Within DFT-PBEsol, YAgS2 (C2/m) is found to have a theoretical direct gap Eg,dir of 1.954 eV. Within DFT-PBEsol, MgCd5Se4Te2 (P31m) (constrained to the MgZn5Se4Te2 lattice) is found to have a theoretical direct gap Eg,dir of 0.981 eV. Within revPBE0, KInS2 (Pna2_1) (+1% biaxial strain parallel to (100)) is found to have a theoretical direct gap Eg,dir of 3.850 eV. Within r²SCAN-L, Al2S3 (C2/m) is found to have a theoretical direct gap Eg,dir of 2.561 eV. Experimentally, Al2S3 (α, P61) has a band gap of 4.1 eV (300 K). Within DFT-HSE06, SnPbSe2 (P6_3mc) is found to have a theoretical direct gap Eg,dir of 1.531 eV. BaZrAs2O8 (C2/m) was studied in DD-r²SCANH, where its theoretical direct gap Eg,dir equals 7.452 eV. ordered Lu2Se2.5S0.5 (P-1) (constrained to the Y4Se5S lattice) was studied in SCAN+rVV10 (remark: doubtful: the cell isn't fully relaxed), where its theoretical direct gap Eg,dir equals 2.017 eV. fcc Xe (Fm-3m) was studied in sX-LDA, where its theoretical direct gap Eg,dir equals 6.758 eV and its directionally averaged hole effective mass (harmonic mean) equals 1.552 m₀. In experiments on it, the band gap is 9.3 eV (fcc). Within DSH, Rb2AcLaSe4 (P2/m) (constrained to the K2AcLaSe4 lattice) is found to have a theoretical direct gap Eg,dir of 3.846 eV. SrNiO3 (P6_3mc) ((11-20) biaxial strain, ε∥ = -2.25%, ε⊥ = 0) was studied in DFT-HSE06, where its theoretical direct gap Eg,dir equals 3.171 eV, its strain energy per atom equals 9.695 meV atom⁻¹ and its average in-plane stress (tensile positive) equals -4.920 GPa. Ag2HgGeSSe3(0 1 0) (Cm) (16.6 Å thin film) was studied in DFT (LDA), where its theoretical direct gap Eg,dir equals 0.443 eV. Within DFT-HSE06, Ta2O5 (Cmmm) (at a pressure of 1.5 GPa) is found to have a theoretical direct gap Eg,dir of 4.163 eV. Experimentally, Ta2O5 (Amm2) at ambient pressure has a band gap of 4.0 eV (powder, diffuse reflectance). Sr6Ca2N4Se (R3m) (+0.8% biaxial strain in the (0001) plane) was studied in DFT (LDA), where its theoretical direct gap Eg,dir equals 0.331 eV. Sr4PbTe5 (I4/mmm) was studied in DFT-HSE06, where its theoretical direct gap Eg,dir equals 1.881 eV. ScGaAlN3 (P3m1) (-0.75% biaxial strain parallel to (0001)) was studied in DFT-r2SCAN, where its theoretical direct gap Eg,dir equals 2.362 eV. W2CrSe4Te2 (P3m1) (-0.75% biaxial strain in the (0001) plane) was studied in r²SCAN+rVV10, where its theoretical direct gap Eg,dir equals 0.747 eV. Within DFT-r2SCAN, ordered Al0.4In0.2Ga0.4As (Cm) ((010) biaxial strain, ε∥ = +2.4%, ε⊥ = 0) is found to have a theoretical direct gap Eg,dir of 0.785 eV. Within DFT-PBEsol, BaMn2O8 (P-3m1) is found to have a theoretical direct gap Eg,dir of 1.780 eV. Li3VO4 (P2/c) (uniaxial ε_[010] = -3%, ε⊥ = 0) was studied in sX-LDA, where its theoretical direct gap Eg,dir equals 3.942 eV. Measurements on unstrained Li3VO4 (Pmn21) find an optical gap of 3.87 eV (single crystal, UV-visible transmission edge). MgZn6Se5Te2 (R3m) (+0.8% biaxial strain parallel to (0001)) was studied in BEEF-vdW, where its theoretical direct gap Eg,dir equals 0.403 eV. argyrodite Li6PO5Cl was studied in r²SCAN0, where its theoretical direct gap Eg,dir equals 8.509 eV and its median photon energy hν for optical transitions equals 13.95 eV. Within HISS+SOC, AuTlBr4 (C2/m) is found to have a theoretical direct gap Eg,dir of 2.056 eV. Within GLLB-SC, Sr2CaGa2P4 (P1) is found to have a theoretical direct gap Eg,dir of 2.314 eV. Within TASK, Bi2OS2 (P4/nmm) is found to have a theoretical direct gap Eg,dir of 1.663 eV. When Bi2OS2 (P4/nmm) is measured, the band gap is 0.99 eV (tetragonal layered, CeOBiS2 type, powder, diffuse reflectance). Within M06, Ba2SrAs2 (P-3m1) (+0.75% biaxial strain parallel to (0001)) is found to have a theoretical direct gap Eg,dir of 1.696 eV. Within DFT-r2SCAN, Sn2BiScSe2S3 (Cm) (+2.4% biaxial strain parallel to (001)) is found to have a theoretical direct gap Eg,dir of 0.844 eV. Within DFT-r2SCAN, AlBN2 (R3m) (+0.8% uniaxial strain along [0001]) is found to have a theoretical direct gap Eg,dir of 4.587 eV. tetrabasic lead sulfate (Pb5SO8) (+2% biaxial strain parallel to (001)) was studied in GW (G₀W₀@PBE), where its theoretical direct gap Eg,dir equals 3.182 eV. Ga4AlBAs6 (P3m1) (+1% biaxial strain parallel to (11-20)) was studied in r²SCAN0, where its theoretical direct gap Eg,dir equals 1.458 eV. Within GFN1-xTB (tight binding), 10H-SiC (P3m1) (uniaxial strain ∥ [0001]: -1%) is found to have a theoretical direct gap Eg,dir of 3.005 eV. In experiments on unstrained SiC (3C, F-43m), the smallest direct gap is 6.0 eV (298 K). Within DFT-r2SCAN, BeCd3STe3 (R3m) is found to have a theoretical direct gap Eg,dir of 0.799 eV. SrMn2O8 (P-3m1) was studied in DD-RSH-CAM, where its theoretical direct gap Eg,dir equals 4.871 eV.